Calculated properties

DFT (LDA) gives Hf5AgIn4 (P4/mmm) a calculated band-gap energy of 0.00 eV.
DFT-r2SCAN gives Y2C/4H-SiC(0001) an interface energy of 0.84 J/m2.
DFT-r2SCAN predicts that a self-trapped electron in SrLuCuS3 (Cmcm) (remark: no self-trapped carrier was found) has a trapping energy of 0.00 eV.
Experimentally, WTe2 (Pmn21) has a band gap of 0.07 eV (nanostructure, 1 layer, micro-focus laser ARPES at 30-40 K). HSE06+D3 predicts that WTe2 (Pmn21) has a calculated band-gap energy of 0.00 eV.
DFT-r2SCAN gives K2PaNpN4 (P2/m, #10) a Np 6d orbital occupancy per atom of 1.8, an occupied Np 6d band centre relative to the VBM of -3.15 eV, a Np 5f orbital occupancy per atom of 3.8, an occupied Np 5f band centre relative to the VBM of -1.21 eV, a N 2p orbital occupancy per atom of 3.9 and an occupied N 2p band centre relative to the VBM of -2.56 eV.
HSE12 predicts that the (11-20) surface of PtPd (P-6m2) (12.2 Å film) (remark: doubtful) has a DOS near EF (about ±0.2 eV) of 0.797 states/eV per atom.
r2SCAN+rVV10 gives RbScP2S7 (C2, #5) a P–S nearest-neighbor distance of 2.01 Å, a Sc–S nearest-neighbor distance of 2.56 Å and a Rb–S nearest-neighbor distance of 3.45 Å.
DFT-r2SCAN predicts that CuSn2S4 (Fd-3m, #227) has a shear elastic modulus of 23.6 GPa, an elastic modulus (E) of 64.0 GPa, a ν of 0.36, a calculated density of 4.80 g/cm^3, an incompressibility K of 74.4 GPa and a universal anisotropy index (5G_V/GR + KV/KR − 6) of 0.67.
DFT-r2SCAN gives Li4Ag4Al (I4/mmm, #139) a reflectance (λ = 450 nm) of 65 %, a reflectance (λ = 550 nm) of 79 %, a reflectance (λ = 633 nm) of 82 % and a reflectance (λ = 650 nm) of 82 %.
r2SCAN+U predicts that Cd2FePuO6 (R-3, #148) has an E above hull of 78 meV/atom and a calculated density of 8.07 g/cm^3.
r2SCAN+rVV10 predicts that C10H18CaCl2N2O4 (P21/c) has a Pugh's ratio B/G of 2.60, a longitudinal wave speed cL of 4.46 km/s, a vt of 2.25 km/s, an average speed of sound of 2.52 km/s, a Debye characteristic temperature of 357 K and a minimum lattice thermal conductivity of 1.1 W/mK.
DFT-PBEsol gives Ti2Ru (P4/mmm, #123) a phonon-limited in-plane resistivity ρab at 300 K of 32.89 μΩ·cm, a phonon-limited resistivity along the c axis at 300 K of 62.71 μΩ·cm, a dimensionless electron–phonon coupling λel-ph of 0.735 and an electron mean free path λ (300 K) of 3.653 nm.
DFT-HSE06 gives Na3Ag3ZnCl8 (R-3m) a calculated minimum direct band gap of 4.24 eV and a calculated band gap including spin-orbit coupling of 4.19 eV.
r2SCAN+rVV10 gives Sr3CdBr6Cl2 (C2/m) an effective mass of electrons along the crystallographic b axis of 0.41 m₀, an electron effective mass at 2° from the a axis of 0.45 m₀ and an electron effective mass at 2° from the normal to the ab plane of 0.82 m₀.
r2SCAN+rVV10 gives GaSiAsS (P3m1, #156) (calculated at 600 K) a phonon frequency at 50% of cumulative κ_lat (grain size 100 nm) of 86 1/cm and a phonon frequency at 90% of cumulative κ_lat (grain size 100 nm) of 138 1/cm.
r2SCAN+rVV10 gives CuSb2F12 (P-1, #2) (remark: the magnetic order is undecided) a magnetization M of 0.07 Bohr magnetons per atom.
r2SCAN+U predicts that the (11-3) Ca7Mg2N6 surface (C2/m, #12) has an E_surf of 0.88 J/m2.
PBE0 gives Al on Si's site next to Y on Zr's site in ZrSiO4 (I41/amd) a pairing energy (isolated defects minus complex) for (Al(Si)-Y(Zr))[0] from Al(Si)[0] + Y(Zr)[0] of 0.25 eV, a pairing energy (isolated defects minus complex) for (Al(Si)-Y(Zr))[1−] from Al(Si)[0] + Y(Zr)[1−] of 0.11 eV and a pairing energy (isolated defects minus complex) for (Al(Si)-Y(Zr))[2−] from Al(Si)[1−] + Y(Zr)[1−] of -0.43 eV.
r2SCAN+rVV10 predicts that hexagonal MoSe2(0001) with a cubic Ba2MgWO6(110) overlayer, fit 2 has a work of separation (WoS) of 0.388 J/m2, a minimum interfacial distance of 2.93 Å and an interface dipole Δ of -0.247 eV.
rev-vdW-DF2 gives Cu2MoSe4 (I-42m) a formation energy per atom of -0.31 eV/atom.
DFT-r2SCAN predicts that Sr2Ag3 (Immm, #71) has an imaginary dielectric function ε2 (interband only) at 0.5 eV of 75, an imaginary dielectric function ε2 (interband only) at 0.75 eV of 49, an imaginary dielectric function ε2 (interband only) at 1 eV of 28, an imaginary dielectric function ε2 (interband only) at 1.25 eV of 20, an imaginary dielectric function ε2 (interband only) at 1.5 eV of 13 and an imaginary dielectric function ε2 (interband only) at 2 eV of 7.2.
HSE06 + SOC predicts that valence-band holes in Zr2Ni2AlSb (I-42d, #122) has a maximum PF/τ at 300 K of 29 ×10¹⁰ W/(m K² s), a maximum PF/τ at 600 K of 48 ×10¹⁰ W/(m K² s) and a maximum PF/τ at 900 K of 54 ×10¹⁰ W/(m K² s).
r2SCAN with HSE06 band edges predicts that the V(O) defect in Lu2O2(O2) (C2/m, #12) (Wyckoff 4i, at 0.4 0 0.55 in direct coordinates) has a number of unpaired electrons (q = 0) of 0.00, a number of unpaired electrons (q = -1) of 1, a number of unpaired electrons (q = -2) of 2, a number of unpaired electrons (q = -3) of 1 and a number of unpaired electrons (q = -4) of 0.00.
HSEsol predicts that the Ni(Pt) defect (site 1 of 4) in Ti2Pt9Ge (P4/mmm, #123) (on 1 of 18 sublattice sites) has a DOS near EF (about ±0.4 eV) of 0.279 states/eV per atom.
DFT-r2SCAN predicts that Ca5As4P4 (C2/m, #12) (calculated at 600 K) has a 50% quantile of the κL-weighted phonon frequency distribution of 59 1/cm and a 90% quantile of the κL-weighted phonon frequency distribution of 146 1/cm.
DFT-r2SCAN predicts that Hf4ZnInC2 (P-6m2, #187) has an unscreened Drude plasma energy of 4.18 eV, a minimum Drude plasma frequency over polarization directions of 1.63 eV, a lowest plasmon energy of 15.94 eV, a plasmonic FOM (−Re ε/Im ε) at 633 nm of 0.02, a solar absorptance at zero transmittance of 47 % and a luminous transmittance T_lum for a 10 nm thin film of 37 %.
DFT-r2SCAN predicts that the V(Ba)[0] defect in rhombohedral BaBiO3 (R-3, #148) (under barium-rich conditions) has a ΔM_net of 0.0 μB.
r2SCAN+U gives CsKPuBr6 (Cc, #9) a width of the fully spin-polarized energy window below the VBM of 0.14 eV and an energy of the other spin channel's band edge above the conduction band minimum of 1.19 eV.
r2SCAN+U predicts that PbFe2(P2O7)2 (P-1, #2) has an effective valence band density of states (300 K) of 1.6e+20 cm^-3, an energy separation to the next valence band of the same spin of 0.08 eV and an absolute VBM↑–VBM↓ separation of 0.03 eV.
r2SCAN+rVV10 gives 2L-BaSnF4 a reversible work of separation per unit interface area of 0.320 J/m2, a ks of 19.7 GPa/nm and a gap between the layers' outermost nuclei of 2.60 Å.
r2SCAN+rVV10 predicts that CsAgSnCl6 (P312) has a mean atomic volume of 33.4 A^3/atom.
r2SCAN+U shifted to the HSE06 gap predicts that SrMn4O8 (C2/m, #12) has a calculated onset energy in excess of the band gap Eg of 0.62 eV, an energy at which direct absorption first reaches 10 per micrometre of 4.44 eV, an optical absorption coefficient for vertical transitions at a wavelength of 589 nm of 0.00 per μm and a limiting efficiency of a 0.5-micrometre-thick solar cell based on the direct absorption spectrum of 2.3 %.